First-principles data

lithium nickel phosphate (space group Pnma, no. 62) was studied in hybrid DFT (HSE06), where its calculated band gap equals 5.51 eV. Measurements on LiNiPO4 (Pnma) find an optical gap of 5.1 eV (powder, main absorption edge in diffuse reflectance).

Within DFT (r2SCAN), Al2Mg2CaN4 (space group Cm, no. 8) (remark: signs depend on the cell's orientation) is found to have a d33 (SHG) of 6.99 pm/V, a d32 (SHG) of -4.79 pm/V, a d31 (SHG) of 3.48 pm/V, a d13 (SHG) of -0.93 pm/V, a d11 (SHG) of -0.44 pm/V and a d12 (SHG) of 0.37 pm/V.